We ran dielectric-dependent PBE0 on Sn0.8Ga0.2O1.9/Si (remark: a learned potential made the glass; this method failed its lab check) and found that its computed insulator bandgap E_g is 3.061 eV.
When Cr2InF6 (space group C2) is calculated with r2SCAN+U, the V_zz(In) is 3.17 ×10²¹ V/m², the In quadrupolar asymmetry parameter η_Q is 0.71, the magnitude of the In quadrupole coupling constant is 59.2 MHz and the In NQR frequency ν_NQR (highest line) is 9.46 MHz.
We ran r2SCAN on SrHf15O31 (space group P1) and found that its m_e* along a is 1.6 m0, its conduction-band effective mass 2° off the ac-plane normal is 6.3 m0 and its electron effective mass along the c axis is 26 m0.
We ran r2SCAN on Al6WTa (space group P4/mmm) and found that its unscreened free-electron (Drude) plasma energy is 3.44 eV, its smallest principal Drude plasma energy ħω_p is 3.27 eV, its lowest plasmon energy is 18.38 eV, its solar absorptance at zero transmittance is 50 %, its visible light transmittance of a 10 nm film is 18 % and its hyperbolic window width is 0.00 eV.
When ScAuO2 (space group R-3m) (in the unit cell of AgScO2) is calculated with r2SCAN, the elastic constant C13 is 103.7 GPa, the elastic constant C33 is 370.7 GPa, the elastic constant C44 is 22.33 GPa, the polycrystalline Poisson's ratio ν (Hill average) is 0.352, the isotropic aggregate V_P is 5.070 km/s and the polycrystalline shear wave velocity is 2.424 km/s.
We ran r2SCAN+rVV10 on SnMnCu2Te2Se2 (space group C2) (temp. 300 K) and found that its frequency at 50% cumulative lattice thermal conductivity for 100 nm grains is 41 cm^-1 and its frequency at 90% cumulative lattice thermal conductivity for 100 nm grains is 89 cm^-1.
When GaFeZnO4 (space group Imma) is calculated with r2SCAN+U, the E_above_hull is 7 meV per atom and the density is 5.73 g cm⁻³.
We ran r2SCAN on ordered Sc0.4In0.2Al0.4N (space group R-3m) ((0001)-plane biaxial strain: -2.4%) (remark: without LO-TO splitting) and found that its highest phonon wavenumber at q = 0 (without LO–TO splitting) is 768 cm^-1.
When Tl3BS4 (space group C2) is calculated with r2SCAN+rVV10, the energy offset between the first and second valence bands is 0.21 eV.
We ran RPA@r2SCAN on Mg3ZnO4 (space group R-3m) and found that its E_form is -2.71 eV/atom.
When half-Heusler RuVSb (space group F-43m) is calculated with r2SCAN shifted to the HSE06 gap, the n(0) is 4.76, the high-frequency dielectric constant is 22.6, the index of refraction at 589 nm is 5.75, the direct absorption onset at α = 1 μm⁻¹ is 1.75 eV, the computed blueshift of the absorption onset from the bandgap is 0.58 eV and the direct absorption onset at α = 10 μm⁻¹ is 1.75 eV.
We ran r2SCAN on Ga2Cu4TiSc (space group P4/mmm) and found that its reflectivity at 450 nm is 43 %, its reflectivity at 550 nm is 38 %, its reflectivity at 633 nm is 45 % and its reflectivity at 650 nm is 47 %.
We ran r2SCAN with HSE06 band edges on a thallium-site vacancy in TlKO2 (space group R-3m) (under the most favorable growth conditions for the defect) and found that its formation energy E_f of the defect with charge +3 for a Fermi level at the top of the valence band is 2.56 eV, its formation energy E_f of the defect with charge +2 for a Fermi level at the top of the valence band is 2.20 eV, its formation energy E_f of the defect with charge +1 for a Fermi level at the top of the valence band is 3.09 eV, its formation energy E_f of the defect with charge -2 for a Fermi level at the top of the valence band is 7.77 eV and its formation energy E_f of the defect with charge -3 for a Fermi level at the top of the valence band is 9.27 eV.
When ordered GaSe0.625S0.375 (space group P3m1) ((0001)-plane biaxial strain: +1%) is calculated with rev-vdW-DF2, the E_strain is 1.428 meV per atom and the average in-plane normal stress (+ tensile, − compressive) is 1.103 GPa.
We ran r2SCAN+rVV10 with HSE06 band edges on Se vacancy in W3Te2Se4 (space group P-6m2) (site 2g at 0 0 0.25, in the growth that favours it most) (remark: further charges may be stable) and found that its formation energy E_f of the defect with charge 0 for a Fermi level at the top of the valence band is 2.66 eV, its formation energy E_f of the defect with charge -1 for a Fermi level at the top of the valence band is 3.48 eV and its formation energy E_f of the defect with charge -2 for a Fermi level at the top of the valence band is 4.53 eV.
We ran r2SCAN on PtIrRhHf (space group Pmmm) and found that its ratio of absorption cross-section to particle volume for a small sphere suspended in water at wavelengths of 400 to 700 nm is 8.6 μm²/μm³ and its ratio of absorption cross-section to particle volume for a small sphere suspended in water at wavelengths of 700 to 1350 nm is 4.7 μm²/μm³.
When the oxygen self-interstitial in NiBi2O6 (space group P4_2/mnm) is calculated with r2SCAN+U, the change in cell volume induced by one extra oxygen atom is 11.8 Å³, the change in total cell magnetisation on addition of one oxygen atom is 0.86 μB and the magnitude of the volume change on inserting one O atom is 11.84 Å³.
When amorphous Si66Y19Al15 oxide is calculated with HSE06 (remark: a learned potential made the glass), the computed bandgap with tail states is 5.863 eV.
We ran r2SCAN+rVV10 on HfCl3 (space group P6_3/mcm) and found that its E_form is -2.02 eV/atom. In the lab, HfCl3 (phase not stated) shows a formation enthalpy of -195 kcal/mol (298 K).
When Sn4InBa (space group Immm) is calculated with r2SCAN, the N(E_F) is 0.34 per eV per atom.
We ran PBEsol on BaBi2Sc2O7 (space group R32) and found that its E_form is -2.39 eV/atom.
We ran r2SCAN on Ni2B (space group Fm-3m) and found that its V/N is 9.3 Å3/atom. In experiments on Ni2B (I4/mcm), the volume is 8.82 Å³/atom (diffraction).
When substitutional nitrogen on the oxygen site in BaGeTeO6 (space group P312) (under the most favorable growth conditions for the defect) is calculated with r2SCAN with HSE06 band edges, the defect formation energy with E_F halfway between the VBM and CBM is 4.25 eV.
We ran r2SCAN+rVV10 on Y8Te3Se3S (space group R-3m) and found that its magnitude of the S quadrupole coupling constant is 1.35 MHz and its S NQR frequency ν_NQR (highest line) is 0.676 MHz.